DFT results

triclinic K9Sm3Si12O32F2 (#2) | r2SCAN | electron density-of-states effective mass 0.53 m_e | conduction band effective density of states N_c at room temperature 9.6e+18 cm⁻³ | CB1–CB2 separation 1.11 eV | hole effective mass m_h* 7.8 m_e | effective hole mass for density of states calculations 8.3 m_e | valence band effective density of states N_v at room temperature 6e+20 cm⁻³
trigonal Sc2InAl3N6 (#156) | PBEsol | lowest Γ-point phonon frequency excluding acoustic modes (imaginary reported as negative) 93.60 cm-1 | ε_∞ (isotropic average) 7.685 | average lattice thermal conductivity at room temperature 10.58 W/m·K | κ_L perpendicular to c at room temperature 11.85 W/m·K | average lattice thermal conductivity of the isotopically pure crystal at room temperature 10.59 W/m·K | directionally averaged long-wavelength refractive index 2.772
orthorhombic Cu2SiSe3 (#36) | r2SCAN | upper limit of the energy barrier to polarisation reversal 200 meV/atom | polar double-well depth (upper bound) 200 meV/atom | upper limit of the intrinsic coercive field 38.1 MV/cm | total-energy difference E(nonpolar reference) − E(polar) 200 meV/atom
cubic Rh3Bi (#221) | r2SCAN | ΔE_f -0.01 eV atom⁻¹
monoclinic La2CuPtO6 (#11) | r2SCAN | electron density-of-states effective mass 3.1 m_e | conduction band effective density of states N_c at room temperature 1.3e+20 cm⁻³ | energy of the next same-spin conduction band above the lowest conduction band 0.00 eV | hole effective mass m_h* 1.9 m_e | effective hole mass for density of states calculations 3.2 m_e | valence band effective density of states N_v at room temperature 1.5e+20 cm⁻³
trigonal SrCd2P2 (#164) | PBEsol | calculated electronic band gap 0.78 eV; vs experiment: band gap 1.29 eV (a direct gap, at 298 K, by photoluminescence, on a powder)
MgNiN (P4/mmm) | r2SCAN | slope of ln(magnetic moment) vs. ln(volume) 0.56 | inverse volume compressibility 125 GPa
orthorhombic IrSbSe (#31), wavelength: 980, thickness: 1000, diameter: 20, bias: 1, gap: HSE06, bands: hse06 | HSE06, with r2SCAN's spin-orbit correction | calculated photodiode E_g 0.76 eV
MgEr on a Ge(111) substrate | r2SCAN | areal energy density of the interface -1.36 J/m2
trigonal dititanium nitride (#162), (10-11)-oriented surface, d_slab = 6.5 Å | PBEsol | work function φ 3.00 eV
Zn8TeSe7 (F-43m), Se vacancy, site 24g at 0.5 0.25 0.25, in the growth that favours it most | r2SCAN with HSE06 band edges (remark: further charges may be stable) | charge-state +2 formation energy (E_F at the VB maximum) -0.25 eV | charge-state +1 formation energy (E_F at the VB maximum) 1.29 eV | charge-state 0 formation energy (E_F at the VB maximum) 1.92 eV
orthorhombic EuSeO3 (#62) | r2SCAN | spin splitting between the valence band edges 4.03 eV | width of the fully spin-polarized energy window above the CBM 0.07 eV